{"compound": "orthorhombic USSe", "space_group": "#62", "system": "+1.5% uniaxial strain along [100]", "measured": "unstrained USSe (Pnma): saturation moment per atom = 0.5 μB (magnetisation)", "method": "PBEsol+SOC", "net spin moment [Bohr magnetons per atom]": 0.52}
{"compound": "orthorhombic SrMgIn", "space_group": "#62", "method": "r2SCAN", "bare intraband plasma frequency ħω_p [eV]": 2.99, "lowest bare plasma energy over all polarisations [eV]": 2.44, "lowest bulk plasmon energy [eV]": 10.61, "localised surface plasmon Q factor (−ε1/ε2) for 633 nm light": 0.45, "solar absorptance at zero transmittance [%]": 41, "visible transmittance T_vis at a film thickness of 10 nm [%]": 30}
{"compound": "WMoO6", "system": "sheet, -1% biaxial strain in its plane", "method": "r2SCAN", "calculated bandgap energy [eV]": 1.42}
{"compound": "RbMnBr3", "space_group": "P63cm", "method": "r2SCAN+U+rVV10", "average on-site force constant of Rb [N/m]": 15, "average on-site force constant of Mn [N/m]": 79, "average on-site force constant of Br [N/m]": 53}
{"compound": "BaWTeO5F2", "space_group": "P21/c", "method": "r2SCAN", "ratio of bulk modulus to shear modulus": 2.04, "speed of longitudinal sound waves [km/s]": 3.45, "speed of sound (transverse waves) [km/s]": 1.88, "average sound velocity [km/s]": 2.10, "θD [K]": 252, "κph,min [W/(m K)]": 0.65}
{"compound": "monoclinic Tl₂LaAcSe₄", "space_group": "#10", "method": "HSE06", "calculated Eg^dir [eV]": 2.42, "calculated fundamental gap including spin–orbit effects [eV]": 2.15, "calculated minimum direct band gap with spin-orbit coupling [eV]": 2.34}
{"compound": "monoclinic KTlPu₂Cl₈", "space_group": "#10", "method": "r2SCAN+rVV10", "effective electron mass in the a direction [m_e]": 9.6, "me*[010] [m_e]": 12}
{"compound": "tetragonal MgZr₂Cu", "space_group": "#99", "method": "r2SCAN", "V/N [Å3/atom]": 19.9}
{"compound": "triclinic Sn₃Ge₉Si₂", "space_group": "#1", "system": "neutral Si-on-Sn antisite (Si_Sn) (site 1 of 3), 28-atom cell", "method": "r2SCAN", "mean outward relaxation of the nearest neighbours around the defect [Å]": -0.174, "maximum host-atom displacement Δr_max [Å]": 0.192}
{"compound": "monoclinic Y₂Mo₄O₁₅", "space_group": "#14", "system": "O-site N (N_O), site 4e at 0.26 0.64 0.38", "method": "HSE06", "remark": "further charges may be stable", "(0/-) defect level above the top of the valence band [eV]": 2.48, "(0/-) defect level below the bottom of the conduction band [eV]": 2.31}
{"compound": "monoclinic Sr₆SbAs₂P", "space_group": "#14", "system": "121Sb Mössbauer spectroscopy", "method": "r2SCAN+rVV10", "δ(Sb) relative to InSb [mm/s]": 1.28, "eQV_zz(Sb) [mm/s]": -5.87, "principal component of the electric field gradient at the antimony site [×10²¹ V/m²]": 13.4, "EFG asymmetry parameter η at the Sb site": 0.67}
{"compound": "hexagonal chromium disilicide", "measured": "volume = 12.02 Å³/atom (diffraction)", "method": "LAK", "V/N [Å3/atom]": 11.7}